Computed values

compound; symmetry; system; functional; remark; result; measured
orthorhombic PbSO4; Cmcm; -; HSE; -; calculated minimum direct band gap 5.94 eV; -
tetragonal CdIn2Se4; I-42m; -; HSE; -; calculated VBM–CBM gap 1.66 eV; CdIn2Se4 (α, P-42m): band gap = 1.55 eV (indirect, photoconductivity)
cuprite Cu2O; -; +3% strain applied along the [110] axis; GGA-PBEsol; -; cell volume per atom 12.8 Å³/atom; unstrained Cu2O (Pn-3m): volume = 12.96 Å³/atom (diffraction)
fcc Li; -; -; r²SCAN; -; cell volume per atom 21.0 Å³/atom; volume = 21.35 Å³/atom (diffraction)
trigonal BeAl2C2; P-3m1; -; PET-OMat-S (machine-learned potential); -; lowest Γ-point phonon frequency excluding acoustic modes (imaginary reported as negative) -191.1 cm⁻¹; -
Ba2WCu2P4; P42/nnm; -; r²SCAN; -; cell volume per atom 22.3 Å³/atom; -
monoclinic CaCo4O5; C2/c; -; r2SCAN+U; -; calculated VBM–CBM gap 1.49 eV; -
tetragonal Fr3BiBr6; P4_2/m; -; r²SCAN; -; high-frequency dielectric constant 3.46; -
orthorhombic Ta2N; Pnnm; -; r²SCAN; -; cell volume per atom 13.3 Å³/atom; -
sudovikovite (PtSe2); -; two-dimensional structure, 2L; optB88-vdW; -; energy of cleavage 0.44 J/m2; -
rhombohedral ordered InSe0.5S0.5; R3m; -; LDA; -; "hole eff. mass (directional harmonic avg.) 0.206 mₑ; modulus of rigidity (Hill average) 17.35 GPa; VRH Young's modulus 44.03 GPa; C11 78.73 GPa; C12 26.05 GPa"; -
hexagonal YCo3B2; P6/mmm; -; r²SCAN; -; "crystallographic density Dx 7.42 g/cm³; cohesive energy Ec 5.52 eV atom⁻¹; total density of states (TDOS) at EF 0.321 per eV per atom"; -
Hf(TeO3)2; P21/c; -; GGA-PBE; -; calculated minimum direct band gap 3.87 eV; -
rhombohedral RbEuAs2O7; R3; -; r²SCAN; the magnetic order is undecided; "largest local moment 5.93 μB; μ_0M_s 0.35 T; E(lowest non-FM order) − E(FM) 0.0 meV per magnetic atom"; -
rhombohedral FeF3; R32; -; r²SCAN; -; "crystallographic density Dx 3.50 g/cm³; energy relative to the most stable decomposition products 118 meV/atom; cohesive energy Ec 4.33 eV atom⁻¹"; "FeF3 (R-3c): cohesive energy = 4.25 eV per atom (heats of formation); FeF3 (hexagonal): density = 3.52 g/cm³"
cubic AsBrCl4; P-43m; -; rev-vdW-DF2; -; E_f -0.50 eV atom⁻¹; -
Ba4Sb2O; I4mm; -; r²SCAN; -; "mh* along the heaviest direction 2.83 mₑ; splitting between the top two valence bands at the VBM 0.00 eV; minimum interband spacing to the next-higher band over near-edge electron states 0.30 eV; minimum splitting between the top two valence bands near the VBM 0.00 eV; energy separation between the CBM and the opposite-spin conduction band edge 0.00 eV; depth of the highest opposite-spin valence state below the valence band maximum 0.00 eV"; -
CuPt-ordered InP0.5As0.5; R3m; -; GGA-PBE; -; E_f -0.25 eV atom⁻¹; -
monoclinic Cu2HfBr6; C2/m; -; HSE; -; calculated VBM–CBM gap 3.25 eV; -
chalcopyrite CuGaTe2; -; -; LDA; -; cell volume per atom 25.8 Å³/atom; -
trigonal TaMoC2; P-3m1; -; SevenNet-0 (machine-learned potential); -; lowest Γ-point phonon frequency excluding acoustic modes (imaginary reported as negative) 72.58 cm⁻¹; -
cubic OsRhAl2; Fm-3m; -; r²SCAN; -; net magnetic moment μ 0.00 μB/atom; -
tetragonal MoReO6; P4/mmm; -; r²SCAN; -; cell volume per atom 13.4 Å³/atom; -
triclinic Zn17V6O32; P-1; -; a learned potential, quasi-harmonic to first order, on a structure that the potential relaxed and DFT didn't; -; "αL (directional avg., 300 K, ML potential) 11.0 10⁻⁶/K; linear thermal expansivity α averaged over 300–1000 K with a machine-learned force field 12.4 10⁻⁶/K; average Grüneisen parameter at 300 K from a machine-learning potential 1.45; thermal pressure coefficient at 300 K from a machine-learning potential 4.33 MPa/K"; -